According to HSEsol, Pd₄Au (space group Immm) (+0.5% (010) biaxial strain) has an average DOS within approximately ±0.2 eV of the Fermi level of 0.915 states/eV per atom, an energy relative to the unstrained structure of 0.136 meV atom⁻¹ and an avg. in-plane stress (+ = tension) of 0.445 GPa.
At the r2SCAN meta-GGA level, La₂NiGa₃ (space group Cm) shows a CIE L* of 78, an a* (CIELAB colour) of 0.00, a colour coordinate b* of -1 and a C* (CIELAB color) of 1.
When YB4 (P4/mbm) is measured, the formation enthalpy is -261.7 kJ/mol (UB4 type, 298 K, reaction calorimetry with Pt). At the DFT-LDA level, YB₄ (space group P4/mbm) shows a formation energy of -0.64 eV atom⁻¹.
According to r2SCAN+rVV10 with HSE06 band edges, O on I's site in Tc3Se4I (space group P21/c) has a (1-/0) thermodynamic transition level above the valence band edge of 0.64 eV and a (1-/0) thermodynamic transition level below the conduction band edge of 0.81 eV.
At the r2SCAN+U level, Cu₂ZnO₃ (space group Pmmn) shows a calculated minimum direct band gap of 2.01 eV.
At the HSE06 hybrid DFT level, Ga₇AlAs₂Sb₆ (space group Pm) (+2.4% (001) biaxial strain) shows a calculated Eg of 0.19 eV.
At the r2SCAN meta-GGA level, MgCuO₂ (space group Cmme) ([010] axis strained uniaxially by +1.5%) (remark: without LO-TO splitting) shows a top zone-centre optical mode of 538 cm-1.
At the r2SCAN shifted to the HSE06 gap level, LiAlF₄ (space group C2/c) shows a RI (long-wavelength limit) of 1.32, a high-frequency relative permittivity of 1.75, a refractive index at a wavelength of 589 nm of 1.33, a birefringence in the long-wavelength limit of 0.006, a birefringence at 589 nm of 0.006 and a Vd of 140.
According to r2SCAN meta-GGA, SnNb3S6 (space group P6322) has an electrical resistivity at 300 K of 75.0 μΩ-cm.
According to r2SCAN meta-GGA, TaFeAs (space group Pnma) has a shear modulus of elasticity of 83 GPa.
At the r2SCAN+rVV10 with HSE06 band edges level, Cr(110) on top of rutile-type GeO₂(110) shows an n-type barrier height of 0.53 eV.
In the lab, SiP (Cmc21) shows a band gap of 1.71 eV. At the TASK level, SiP (space group P6₃/mmc) shows a calculated Eg of 0.90 eV.
According to r2SCAN+rVV10, trigonal HfTe₂(0001) with a delafossite PtCoO₂(011̄2) overlayer has an interfacial work of separation of 0.56 J/m², a shortest nearest-neighbor distance across the interface of 2.76 Å and a contact potential difference of 0.09 eV.
According to r2SCAN meta-GGA, CaP4 (space group P21/c) has a bulk modulus K of 53 GPa.
According to r2SCAN with HSE06's shift, melt-quenched amorphous germanium-tellurium (43 at.% Ge and 57 at.% Te) (remark: a learned potential made the glass; this method failed a lab check: Tauc gap, between like materials) has a calculated optical band gap (Tauc) of 0.378 eV.
At the r2SCAN meta-GGA level, HgPaF₆ (space group Fm3̄m) shows a saturation magnetic polarisation Js of 0.055 T.
According to HSE06 hybrid DFT, C₂₂H₁₈O₈Zn (space group C2) has a calculated minimum direct band gap of 3.11 eV and a calculated band gap in the presence of spin-orbit coupling of 3.11 eV.
At the r2SCAN+rVV10 with HSE06 band edges level, Pa-3 RuS2(100) on Pm-3m BaSnO3(100) shows a valence-band offset (film minus the substrate) of 0.197 eV and a conduction-band offset (film minus the substrate) of -0.639 eV.
At the r2SCAN+SOC level, CaCr₂S₄ (space group Imma) shows a spin-only saturation magnetization μ₀M_s of 0.51 T.
At the r2SCAN meta-GGA level, Mn3GeC (space group I4/mcm) shows a saturation magnetic polarisation Js of 0.21 T and a spin polarization at EF of 30 %.
At the r2SCAN meta-GGA level, the 119Sn Mössbauer parameters of SnGe₃O₈ (space group Immm) shows a chemical isomer shift of tin relative to SnO₂ or CaSnO₃ of -0.01 mm/s, a Mössbauer quadrupole splitting of tin of -0.54 mm/s, an electric field gradient Vzz at Sn of 5.95 ×10²¹ V/m² and a (Vxx − Vyy)/Vzz at the Sn site of 0.75.
At the r2SCAN+rVV10 level, the (010) surface of CaB3O3(OH)5·H2O (space group P-1) (ending in H over O2H) shows a surface relaxation Δz of the outer H atoms (relative to the slab center, outward positive) of 0.19 Å.
At the HSE06 hybrid DFT level, I-42d MgGeAs2(110) on I-42d AgInS2(110), fit 3 (remark: this method missed its lab check) shows a valence-band offset (film minus the substrate) of 0.72 eV and a conduction-band offset (film minus the substrate) of 0.78 eV.
According to r2SCAN meta-GGA, SmPdSi (space group Pnma) has an Im ε_inter at ħω = 3 eV of 9.0 and an Im ε_inter at ħω = 5 eV of 9.7.
According to r2SCAN meta-GGA, AmZnPO (space group R3̄m) has a density of states at the Fermi level with spin-orbit coupling of 0.54 per eV per atom.
At the r2SCAN with HSE06 band edges level, F_S in La₃CuO₂S₃ (space group Pnma) (4c position, (x, y, z) = (0.09, 0.25, 0.43)) (remark: further charges may be stable) shows a (0/1+) thermodynamic transition level above the valence band edge of 1.79 eV and a (0/1+) thermodynamic transition level below the conduction band edge of 0.03 eV.
At the r2SCAN with HSE06 band edges level, Mn_Mg in olivine-type Mg₂GeSe₄ (on the 4a site, fractional coordinates 0, 0, 0) shows a (1+/2+) thermodynamic transition level above the valence band edge of 0.15 eV, a (1+/2+) thermodynamic transition level below the conduction band edge of 2.28 eV, a (0/1+) thermodynamic transition level above the valence band edge of 0.67 eV and a (0/1+) thermodynamic transition level below the conduction band edge of 1.75 eV.
At the r2SCAN shifted to the HSE06 gap level, NaPu(PO₄)₂ (space group C2/m) shows a calculated absorption onset relative to the band gap of 0.14 eV, an absorption threshold for vertical transitions at α = 10 μm⁻¹ of 2.73 eV, an α_dir(589 nm) of 4.7 per μm and an ideal solar conversion efficiency of a 0.5 micron thick PV cell without phonon-assisted absorption of 19.6 %.
At the HSE06 hybrid DFT level, Hᵢ in monazite-type SrSeO₄ shows a (1-/1+) thermodynamic transition level above the valence band edge of 3.54 eV and a (1-/1+) thermodynamic transition level below the conduction band edge of 2.42 eV.
According to PET-OMat-S (machine-learned potential), Ag₄SrP₂ (space group R3̄m) has a lowest zone-centre optic mode frequency (negative when imaginary) of 44.48 cm-1.
At the r2SCAN meta-GGA level, Mg2RhAu3 (space group Pm) shows a density of states at the Fermi level with spin-orbit coupling of 0.44 per eV per atom.
At the HSE06 hybrid DFT level, Na₃La₂NpTe₆ (space group C2/m) shows a calculated Eg of 1.81 eV.